DFT results

Formula & Space group & Case & Theory & Remark & Result & measured \\
\hline
Rb$_2$CaH$_4$ (rubidium calcium hydride) & I4/mmm & - & PBEsol & - & formation energy per atom -0.35 eV atom⁻¹ & - \\
MgP2O6 & C2/m & - & RPA@r2SCAN & - & formation energy per atom -2.34 eV atom⁻¹ & - \\
CuNiF$_4$ (copper nickel fluoride) & Pc & - & r2SCAN+U & - & energy offset ΔE to the next same-spin valence band 0.66 eV & - \\
Pt-Zn-In compound Pt$_9$Zn$_2$In & P4/mmm & neutral V$_\text{Pt}$ center (site 1 of 4), 24-atom host supercell, chemical potentials taken from the elemental phases & PET-OMat-S (machine-learned potential) & - & defect formation energy 0.88 eV & - \\
Sr3PN & Pm-3m & - & r2SCAN+rVV10 and r2SCAN & - & frequency of the strongest IR mode 293 cm-1; highest infrared intensity among the vibrational modes 3394 km/mol; ΣI_IR 5594 km/mol; highest polar LO phonon frequency 408 cm-1 & - \\
GeMgO$_6$Te & P-31c & T = 600 K & r2SCAN & - & phononic part of the thermal conductivity 5.6 W m-1 K-1; κ$_{lat}$ without phonon-isotope scattering 5.6 W m-1 K-1; lattice thermal conductivity at a grain size of 100 nm 4.5 W m-1 K-1; thermal diffusivity due to phonons 1.6 mm²/s; volumetric heat capacity at constant volume 3.46 MJ/(m³ K); heat-capacity-weighted phonon–phonon linewidth in per cent of frequency 2.7 & - \\
Pu3Br3Cl4 & I-43d & - & r2SCAN+rVV10 & - & calculated full band gap of the gapped spin channel 5.82 eV & - \\
C$_{10}$H$_{10}$N$_2$O$_2$S & Cc & - & HSE06 & - & calculated VBM–CBM gap 4.31 eV & - \\
HgMgTe (Hg content 43.75%)/HgMgTe (Hg content 25%) heterojunction, pseudomorphic on CdTe(001) & - & - & HSE06+SOC & - & conduction band offset ΔE$_c$ (positive if lower in Hg$_{0.4375}$Mg$_{0.5625}$Te) 0.286 eV; valence band offset ΔE$_v$ (positive if lower in Hg$_{0.25}$Mg$_{0.75}$Te) 0.209 eV; calculated energy gap of Hg$_{0.4375}$Mg$_{0.5625}$Te 1.304 eV; calculated energy gap of Hg$_{0.25}$Mg$_{0.75}$Te 1.799 eV & - \\
Cs2CeInCl6 & Pmmn & - & r2SCAN+U & - & E$_{hull}$ 48 meV per atom; ρ$_{calc}$ 3.11 g/cm3 & - \\
Y-Mg-Ir-Pd compound Y$_3$Mg$_3$Ir$_2$Pd & P-62m & - & r2SCAN & metallic, and in good metals electrons carry most of the heat & ratio of bulk to shear moduli (K/G) 2.71; longitudinal wave velocity 4.30 km/s; transverse wave speed c$_T$ 2.14 km/s; Debye sound velocity v$_D$ 2.40 km/s; Debye temperature T$_D$ 260 K; minimal lattice thermal conductivity (k$_{min}$) 0.63 W m-1 K-1 & - \\
U$_3$Rh$_4$P$_4$ (uranium rhodium phosphide) & Immm & - & r2SCAN & - & ρ$_{calc}$ 11.57 g/cm3; decomposition energy ΔE$_d$ (compound minus competing phases) 19 meV per atom; crystal binding energy relative to isolated atoms 5.78 eV atom⁻¹; Fermi-level density of states 0.58 per eV per atom & - \\
Hf-Fe-Ni compound HfFeNi$_6$ & P4/mmm & uniaxially strained by -1% along [001] & PBEsol & - & atomic volume 11.5 Å3/atom & - \\
C$_{26}$H$_{26}$N$_2$O$_3$S & P1 & - & r2SCAN+rVV10 & - & mean net atomic charge of C from Bader analysis 0.06 e; mean net atomic charge of H from Bader analysis 0.08 e; mean net atomic charge of O from Bader analysis -1.42 e; mean net atomic charge of N from Bader analysis -1.31 e; mean net atomic charge of S from Bader analysis 3.43 e & - \\
Ge$_2$Se$_3$ & P-31m & treated as non-magnetic & r2SCAN+rVV10 & - & ρ$_{calc}$ 4.59 g/cm3; crystal binding energy relative to isolated atoms 3.51 eV atom⁻¹ & - \\
Ir-Pt-Ag compound IrPt$_2$Ag & R-3m & - & r2SCAN & - & calculated VBM–CBM gap 0.00 eV & - \\
NaCl (sodium chloride) & R3m & - & MACE-MPA-0 (machine-learned potential) & - & isotropic shear modulus μ (Hill approximation) 4.55 GPa; Hill Young's modulus E$_H$ 12.62 GPa; C$_{11}$ 26.45 GPa; C$_{12}$ 17.08 GPa; C$_{13}$ 14.31 GPa; C$_{33}$ 24.05 GPa & NaCl (Fm-3m): shear modulus = 15 GPa (300 K), Young's modulus = 40 GPa (polycrystal, hot forged) \\
Ba$_4$Ti$_{11}$O$_{26}$ (barium titanium oxide) & P1 & - & r2SCAN & signs depend on the cell's orientation & EO coefficient r31 2.50 pm/V; EO coefficient r22 1.81 pm/V; EO coefficient r32 1.60 pm/V; EO coefficient r42 -1.50 pm/V; EO coefficient r53 0.88 pm/V; EO coefficient r51 -0.65 pm/V & - \\
ScNiRuIn & Pmmm & - & r2SCAN & - & electric field gradient (EFG) V$_{zz}$ at scandium nuclei 1.99 ×10²¹ V/m²; scandium electric field gradient (EFG) asymmetry parameter 0.62; magnitude of the Sc quadrupole coupling constant 10.6 MHz; max. NQR freq. (Sc) 2.18 MHz; electric field gradient (EFG) V$_{zz}$ at nickel nuclei -1.09 ×10²¹ V/m²; nickel electric field gradient (EFG) asymmetry parameter 0.73 & - \\
SrMnIrAs$_2$ (strontium manganese iridium arsenide) & I-4m2 & - & r2SCAN & - & Sr 4d projected DOS at the Fermi level (states/eV per Sr atom) 0.19; Mn 3d projected DOS at the Fermi level (states/eV per Mn atom) 0.39; Ir 5d projected DOS at the Fermi level (states/eV per Ir atom) 0.72; As 4s projected DOS at the Fermi level (states/eV per As atom) 0.029; As 4p projected DOS at the Fermi level (states/eV per As atom) 0.34 & - \\
As$_4$TeY$_5$ & Immm & - & r2SCAN+rVV10 & - & absorption cross section per unit volume of a small sphere in water from 400 to 700 nm 9.9 μm²/μm³; absorption cross section per unit volume of a small sphere in water from 700 to 1350 nm 7.5 μm²/μm³ & - \\
La-Pd-Hg compound LaPdHg & P-62m & - & r2SCAN & - & resistivity temperature coefficient α at 300 K 0.34 % per K; 77 K resistivity 11 micro-ohm cm; 8 nm wire resistivity at 300 K along the best of three axes 41 micro-ohm cm; current-weighted carrier mean free path ℓ (300 K) 3.9 nm; transport relaxation time τ$_{tr}$ (Drude model, 300 K) 8.2 fs; electronic heat conductivity λ$_e$ at 300 K by the Wiedemann–Franz–Lorenz law 15 W m-1 K-1 & - \\
Li2O & Pnma & -1.5% uniaxial strain along [001] & r2SCAN & - & atomic volume 7.5 Å3/atom & unstrained Li2O (Fm-3m): volume = 8.18 Å³/atom (diffraction) \\
a-Al$_{32.6}$Si$_{6.2}$O$_{61.2}$ & - & - & r2SCAN+rVV10 & a learned potential made the glass & specific heat capacity in the harmonic approximation at 100 K 0.226 J/g·K; specific heat capacity in the harmonic approximation at 150 K 0.396 J/g·K; specific heat capacity in the harmonic approximation at 200 K 0.548 J/g·K; specific heat capacity in the harmonic approximation at 250 K 0.674 J/g·K; specific heat capacity in the harmonic approximation at 300 K 0.775 J/g·K; specific heat capacity in the harmonic approximation at 400 K 0.918 J/g·K & - \\